Simulation summary

With r²SCAN, we obtain for HfTiRh (No. 107) a calculated band gap of 0.00 eV.

With r²SCAN with HSE06 band edges, we obtain for a TiSi<sub>2</sub>/AlAs(110) Schottky junction (remark: this method failed a lab check: a barrier's change between two contacts on one III–V crystal; this method failed a lab check: a barrier's change between two nitrides or other such compounds on Si or Ge) an electron barrier of 0.88 eV and a hole barrier of 1.12 eV.

With r²SCAN+rVV10, we obtain for Mo<sub>2</sub>TeS<sub>3</sub> (No. 156) a bulk over shear modulus of 1.43, a longitudinal sound speed of 4.23 km/s, a transverse sound speed of 2.54 km/s, a mean sound speed of 2.81 km/s, a Debye temperature of 310 K and a minimum lattice thermal conductivity of 0.71 W/(m K).

With r²SCAN, we obtain for SrCa (No. 51) a site moments (Ca) of -0.05 μB.

With MACE-MPA-0 (machine-learned potential), we obtain for PtAu<sub>2</sub>Ag<sub>4</sub> (No. 65) a formation energy of 0.01 eV/atom.

With r²SCAN+rVV10, we obtain for Ti4O (Pm-3m) a volume of 14.2 Å³/atom.

Calculations on NbCu (Cmcm) with r²SCAN yield a field gradient Vzz (Nb) of 11.4 ×10²¹ V/m², a field gradient's asymmetry (Nb) of 0.20, a quadrupole coupling size (Nb) of 88.4 MHz, a highest NQR line (Nb) of 14.7 MHz, a field gradient Vzz (Cu) of 1.37 ×10²¹ V/m² and a field gradient's asymmetry (Cu) of 0.02.

Calculations on In<sub>2</sub>BiSe (No. 14) with r²SCAN+rVV10 yield a formation energy of -0.20 eV/atom.

Calculations on C<sub>11</sub>H<sub>4</sub>O<sub>3</sub>S<sub>2</sub> (No. 4) with r²SCAN+rVV10 yield an elastic constant (C46) of -4.6 GPa.

With r²SCAN, we obtain for Sc<sub>2</sub>Mg<sub>3</sub>Ru (No. 123) an absorption of a small sphere in water (400 to 700 nm) of 17 μm²/μm³ and an absorption of a small sphere in water (700 to 1350 nm) of 3.7 μm²/μm³.

Calculations on CB electrons in La<sub>6</sub>BO<sub>6</sub>N<sub>3</sub> (No. 63) with r²SCAN+SOC yield a Seebeck coefficient at 600 K (doping 1e+18 per cm³) of -551 μV/K, a Seebeck coefficient at 600 K (doping 1e+19 per cm³) of -353 μV/K and a Seebeck coefficient at 600 K (doping 1e+20 per cm³) of -161 μV/K.

Calculations on MgCo<sub>6</sub>As<sub>2</sub>P<sub>2</sub> (No. 38) with r²SCAN yield a mean Bader basin volume (Mg) of 5.4 Å³, a mean Bader basin volume (Co) of 10.6 Å³, a mean Bader basin volume (As) of 17.3 Å³ and a mean Bader basin volume (P) of 13.7 Å³.

With r²SCAN, we obtain for Sr<sub>3</sub>Au<sub>4</sub>Ga<sub>2</sub> (No. 12) a permittivity at 633 nm (ε1) of -5.8 and a permittivity at 633 nm (ε2) of 14.

With r²SCAN with HSE06 band edges, we obtain for Zr on Sc's site in Sc(TeO3)F (Pnna) (site 4c at 0.25 0 0.18) an emission width at 300 K (hole capture at charge 0) of 0.85 eV.

With r²SCAN, we obtain for ScNi<sub>2</sub>Si<sub>3</sub> (No. 139) a mean Bader basin volume (Sc) of 10.7 Å³, a mean Bader basin volume (Ni) of 14.6 Å³ and a mean Bader basin volume (Si) of 14.8 Å³.

With EAM (force field), we obtain for Ni7Ag (Fm-3m) a lowest optical phonon at the zone centre (negative if imaginary) of 97.01 cm⁻¹.

Calculations on zinc incorporated on the silicon sublattice (site 2 of 3) in Mg<sub>9</sub>Si<sub>5</sub> (No. 176) (1 in 10) with r²SCAN yield a density of states within about 0.4 eV of the Fermi level of 0.217 states/eV per atom.

Calculations on Ni<sub>5</sub>Al (No. 65) with EAM (force field) yield a lowest optical phonon at the zone centre (negative if imaginary) of 165.0 cm⁻¹.

Calculations on Mg<sub>2</sub>CdO<sub>3</sub> (No. 164) (temperature: 300) with HSE06 yield a lattice thermal conductivity along c at 300 K by the Boltzmann equation in HSE06 of 7.20 W/(m K).

With r²SCAN, we obtain for GdNiAl4 (Cmcm) a volume of 17.2 Å³/atom.

With PBE+D3, we obtain for CoPt3 (Pm-3m) a spin moment of Co of 1.95 μB and a spin moment of Pt of 0.32 μB. As measured, it has an ordered moment of 1.64 μB (for Co, polarized neutron diffraction) and an ordered moment of 0.26 μB (for Pt, polarized neutron diffraction).

Calculations on ZrSnO4 (Cmmm) with r²SCAN yield a static dielectric constant of 18.4.

With r²SCAN+U, we obtain for TlCdCrF<sub>6</sub> (No. 74) a field gradient Vzz (Tl) of -3.44 ×10²¹ V/m², a field gradient's asymmetry (Tl) of 0.05, a field gradient Vzz (Cd) of 11.9 ×10²¹ V/m², a field gradient's asymmetry (Cd) of 0.95, a field gradient Vzz (Cr) of 3.83 ×10²¹ V/m² and a field gradient's asymmetry (Cr) of 0.02.

Calculations on CaMo(BO<sub>3</sub>)<sub>2</sub> (No. 15) with r²SCAN+U yield an elastic constant (C11) of 152 GPa, an elastic constant (C12) of 130 GPa, an elastic constant (C13) of 95.1 GPa, an elastic constant (C22) of 242 GPa, an elastic constant (C23) of 69.3 GPa and an elastic constant (C33) of 181 GPa.